First-principles data

Q: What does r2SCAN+rVV10 give for FrAlN$_4$H$_8$ in P4/n?
A: The convex hull distance ΔE$_{hull}$ is 0.0 meV atom⁻¹, the mass density is 3.53 g/cm³ and the E$_{form}$ (SOC) is -0.595 eV/atom.

Q: What does r2SCAN give for Sr$_4$N$_2$F$_5$ in Immm?
A: The stiffness matrix element C$_{11}$ is 110 GPa, the stiffness matrix element C$_{12}$ is 43.2 GPa, the stiffness matrix element C$_{13}$ is 27.0 GPa, the stiffness matrix element C$_{22}$ is 110 GPa, the stiffness matrix element C$_{23}$ is 42.9 GPa and the stiffness matrix element C$_{33}$ is 124 GPa.

Task: estimate the PBEsol with the coupling to phonons result for AlTi$_3$C$_4$ in Pm$\bar{3}$m.
Answer: electronic specific heat coefficient γ 9.60 mJ/(mol K²)

Q: What does r2SCAN+rVV10 give for CaLaBi in I4/mmm?
A: The electronic DOS at the Fermi energy is 0.63 per eV per atom.

Q: What does optB88-vdW give for L12 Ni$_3$Fe in Pm$\bar{3}$m?
A: The shear modulus (isotropic average) is 92.9 GPa, the effective isotropic Young modulus Y is 241 GPa, the polycrystalline Poisson's ratio ν is 0.298, the second-order elastic constant C$_{11}$ is 280 GPa, the second-order elastic constant C$_{12}$ is 158 GPa and the second-order elastic constant C$_{13}$ is 158 GPa.
Experimentally, Ni3Fe (Pm-3m) has a C11 of 250.8 GPa (rectangular parallelepiped resonance) and a C12 of 153.8 GPa (rectangular parallelepiped resonance).

Q: What does r2SCAN give for PdTmAs in Pnma?
A: The stiffness matrix element C$_{44}$ is 57.2 GPa, the stiffness matrix element C$_{55}$ is 53.1 GPa and the stiffness matrix element C$_{66}$ is 71.2 GPa.

Task: estimate the r2SCAN result for AlAu$_2$Ba$_6$ in Immm.
Answer: net spin moment μ$_S$ from a spin-orbit calculation 0.41 μB per formula unit

Q: What does r2SCAN+rVV10 give for MgBa$_2$S$_3$ in Pnma (T/K = 300)?
A: The cutoff frequency for 50% of the phonon heat transport in 100 nm grains is 50 cm-1 and the cutoff frequency for 90% of the phonon heat transport in 100 nm grains is 164 cm-1.

Q: What does r2SCAN+rVV10 give for mercuric fluoride (110) (Fm$\bar{3}$m) on a tricalcium tungstate (010) (P2$_1$/c) substrate?
A: The work per unit area to separate the interface into two free surfaces is 1.77 J/m2, the shortest interfacial contact distance is 2.00 Å and the interface dipole barrier is -0.408 eV.

Q: What does r2SCAN+rVV10 give for C$_{14}$H$_{11}$CsO$_4$ in C2/c?
A: The Bader partial charge averaged over Cs sites is 0.92 e, the Bader partial charge averaged over H sites is 0.12 e, the Bader partial charge averaged over C sites is 0.21 e and the Bader partial charge averaged over O sites is -1.27 e.

Q: What does SevenNet-l3i5 (machine-learned potential) give for Sn$_3$Ge$_4$S$_3$Se$_4$ in R3m?
A: The isotropic shear modulus μ (Hill approximation) is 13.31 GPa, the isotropic Young's modulus in the Voigt–Reuss–Hill (VRH) scheme is 35.33 GPa, the second-order elastic constant C$_{11}$ is 75.67 GPa, the second-order elastic constant C$_{12}$ is 31.03 GPa, the second-order elastic constant C$_{13}$ is 28.11 GPa and the second-order elastic constant C$_{33}$ is 28.74 GPa.

Q: What does r2SCAN give for RhNb$_2$Ti$_2$ in I4/mmm?
A: The shear elastic modulus is 55.1 GPa, the Young's modulus E is 149 GPa, the Poisson ratio is 0.35, the mass density is 7.83 g/cm³, the hydrostatic bulk modulus is 170 GPa and the elastic anisotropy index Aᵁ is 0.14.

Q: What does r2SCAN give for IrSrGe in P$\bar{6}$m2?
A: The Sr-site V$_{zz}$ is -6.44 ×10²¹ V/m², the η$_Q$(Sr) is 0.00, the magnitude of e²qQ/h at the Sr site is 47.5 MHz, the maximum strontium nuclear quadrupole resonance (NQR) frequency is 7.92 MHz, the Ge-site V$_{zz}$ is 11.9 ×10²¹ V/m² and the η$_Q$(Ge) is 0.00.

Q: What does r2SCAN give for Sn$_2$AgMg$_2$ in Cmmm?
A: The N_4d(E$_F$) of Ag in states/(eV·Ag atom) is 0.029, the N_5s(E$_F$) of Sn in states/(eV·Sn atom) is 0.093 and the N_5p(E$_F$) of Sn in states/(eV·Sn atom) is 0.47.

Task: estimate the r2SCAN result for Al$_2$V$_3$ in C2/c.
Answer: unscreened plasma frequency 2.57 eV, Fermi-surface rms average of v$_F$ 2.13 ×10⁵ m/s, product of resistivity and mean free path 16.7 ×10⁻¹⁶ Ω m², minimum plasma energy ħω_p 2.27 eV, ħω_p (max) 2.80 eV and ρλ product along the best axis 14.2 ×10⁻¹⁶ Ω m²

Task: estimate the r2SCAN+rVV10 result for C$_{12}$H$_8$Cl$_2$N$_2$Pb in C2/c.
Answer: cell volume per atom 12.4 Å^3/atom

Q: What does LDA give for NiSi$_2$ in Pnnm?
A: The electronic density of states near the Fermi level (within about 0.2 eV) is 0.296 states/eV per atom.

Task: estimate the r2SCAN+SOC result for AlCoFe$_2$ in P4mm.
Answer: orbital magnetic moment of cobalt with spins along c 0.050 μB and orbital moment of Co for a-axis magnetisation 0.059 μB

Task: estimate the r2SCAN result for TaNb2Au2 in I4/mmm.
Answer: ε$_2$ at 0.5 eV excluding the intraband (Drude) term 43, ε$_2$ at 0.75 eV excluding the intraband (Drude) term 40, ε$_2$ at 1 eV excluding the intraband (Drude) term 32, ε$_2$ at 1.25 eV excluding the intraband (Drude) term 35, ε$_2$ at 1.5 eV excluding the intraband (Drude) term 27 and ε$_2$ at 2 eV excluding the intraband (Drude) term 25

Q: What does r2SCAN give for Sc2Pt2Ga in Immm?
A: The ε$_2$ at 3 eV excluding the intraband (Drude) term is 11 and the ε$_2$ at 5 eV excluding the intraband (Drude) term is 8.5.

Q: What does PET-OMAD, Reuss's bound at 300 K, on a structure that the potential relaxed and DFT didn't give for Be$_4$B in P4/nmm?
A: The incompressibility is 122 GPa.
Experimentally, it has a bulk modulus of 132 GPa (ceramic, contains BeO and BeB2 impurities and some porosity).

Task: estimate the r2SCAN result for Ca2AgSb in Fm-3m.
Answer: lowest zone-center optical phonon frequency (negative if imaginary) 62.64 cm-1

Q: What does r2SCAN give for Ga$_2$AgPt$_2$ in P4/mbm?
A: The electronic density of states N(E$_F$) with SO coupling is 0.21 per eV per atom.

Task: estimate the r2SCAN result for Sr2Zn4InGa3 in P-4m2.
Answer: incompressibility 57 GPa